DFT results

## HfSSe (space group P2/m), sheet, 1 layer
PBE0@PBE results
calculated E<sub>g</sub> (direct): 2.192 eV

## rhombohedral Li<sub>2</sub>PdAg<sub>2</sub> intermetallic (space group R-3m)
DFT-r2SCAN results
ρ: 7.24 g/cm³
E<sub>coh</sub>: 2.81 eV atom⁻¹
DOS(E<sub>F</sub>): 0.287 per eV per atom

## Mg5Zn3S6SeTe (space group Cm)
DFT-PBE results
mean atomic volume: 24.1 Å3/atom

## rhombohedral Pb<sub>2</sub>TeBr<sub>2</sub> (space group R-3m)
vdW-DF-cx results
calculated offset of the lowest direct gap above the band gap E<sub>g</sub> in a free-standing single layer: 0.00 eV
monolayer ionization potential: 6.40 eV
ΔE<sub>vac</sub> across an isolated layer: 0.00 eV
calculated bandgap difference ΔE<sub>g</sub> (isolated layer minus bulk crystal): 0.19 eV
total magnetic moment per area of an isolated single layer: 0 μB per nm²

## LiAgCoF6 (space group P42nm)
DFT-r2SCAN results
maximal altermagnetic spin-splitting energy: 0.39 eV
mean altermagnetic band splitting: 0.066 eV
stabilization energy of the best altermagnetic state over the best non-altermagnetic state: 4.7 meV per magnetic atom

## RbFeCl₄ (space group P2₁, No. 4)
r2SCAN+U+rVV10 results
remark: the magnetic order is undecided
largest atomic magnetic moment: 3.89 Bohr magnetons
net magnetization: 0.00 T
magnetic energy difference ΔE = E<sub>other</sub> − E<sub>FM</sub> (lowest-energy other order): 0.0 meV per magnetic atom

## rock-salt TaC (space group Fm-3m)
DFT-PBE results
mean atomic volume: 11.2 Å3/atom
experimental value: volume 11.04 Å³/atom (diffraction)

## orthorhombic strontium zirconium tin sulfide SrZr<sub>2</sub>SnS<sub>6</sub> (space group Pmc2<sub>1</sub>)
DFT-r2SCAN results
heat of formation: -1.64 eV atom⁻¹

## tetragonal LiPGeO<sub>4</sub> (space group I-4)
DFT-PBEsol results
effective mass of electrons: 3.93 mₑ

## orthorhombic GdPtCu<sub>2</sub>Zn<sub>2</sub> intermetallic (space group Imm2)
r2SCAN+rVV10 results
magnetization M: 0.00 Bohr magnetons per atom

## orthorhombic KB<sub>3</sub>C (space group Pnma)
DFT-r2SCAN results
magnetization M: 0.00 Bohr magnetons per atom

## tetragonal RbClO<sub>4</sub> (space group I4<sub>1</sub>/amd)
DFT-r2SCAN results
ρ: 3.13 g/cm³
formation energy with respect to competing phases: 27 meV atom⁻¹
E<sub>coh</sub>: 2.97 eV atom⁻¹
experimental value: RbClO4 (Pnma): density 3.01 g/cm³

## monoclinic CuScTeSe (space group P2<sub>1</sub>/m), temperature: 300
self-consistent phonons (a learned potential corrected by r2SCAN, on DFT's structure as the potential relaxed it when warm) results
lowest static phonon frequency in the supercell at 300 K (SCPH, r2SCAN-corrected potential): 23 cm-1
lowest cell-doubling ω<sub>static</sub> (SCPH, 300 K, r2SCAN-corrected MLP): 28 cm-1
static SCPH frequency of the lowest zone-center optical mode at 300 K using an r2SCAN-corrected MLIP: 66 cm-1
static frequency of the lowest zone-center optical phonon, if polar, at 300 K (SCPH, r2SCAN-corrected potential): 66 cm-1
anharmonicity score σ^A at 300 K from SCPH using an r2SCAN-corrected MLIP: 0.28
V(300 K) from SCPH with an ML potential corrected to r²SCAN: 24.90 Å3/atom

## trigonal Mg<sub>2</sub>MnPBr<sub>3</sub> (space group P-3m1)
r2SCAN+rVV10 results
calculated direct gap E<sub>g</sub>^dir: 1.04 eV

## monoclinic ruthenium osmium silicide RuOsSi<sub>2</sub> (space group P2<sub>1</sub>)
DFT-HSE06 results
calculated energy gap: 0.85 eV

## normal spinel MgAl<sub>2</sub>O<sub>4</sub>, uniaxial strain ε = -1% along [001]
DFT-PBEsol results
calculated E<sub>g</sub> (direct): 5.252 eV

## trigonal LaCuAsH (space group P3m1)
DFT-r2SCAN results
magnetization M: 0.00 Bohr magnetons per atom

## orthorhombic LiAlSiS<sub>4</sub> (space group I222)
HSEsol results
calculated direct gap E<sub>g</sub>^dir: 4.79 eV
ρ: 2.03 g/cm³

## tetragonal MgRuSn<sub>4</sub> intermetallic (space group I4/mcm)
DFT-r2SCAN results
dissimilarity of the filled ruthenium d states to those of palladium: 0.56 eV

## ZrIrB (space group Pnma)
DFT-PBE results
bulk modulus K: 220 GPa

## tetragonal CsBF<sub>4</sub> (space group P4/nmm)
DFT-PBE results
ρ: 3.31 g/cm³
formation energy with respect to competing phases: 24 meV atom⁻¹
E<sub>coh</sub>: 4.95 eV atom⁻¹
experimental value: CsBF4 (barite type, Pnma): density 3.305 g/cm³

## monoclinic Ga<sub>3</sub>Al<sub>2</sub>SbAs<sub>4</sub> (space group Cm)
DFT-r2SCAN results
heat of formation: -0.46 eV atom⁻¹

## SiOs (space group Pm-3m)
DFT-PBEsol results
mean atomic volume: 12.6 Å3/atom
experimental value: SiOs (P213): volume 13.22 Å³/atom (diffraction)

## triclinic zinc molybdenum sulfide ZnMo<sub>3</sub>S<sub>4</sub> (space group P1)
DFT-r2SCAN results
magnetization M: 0.00 Bohr magnetons per atom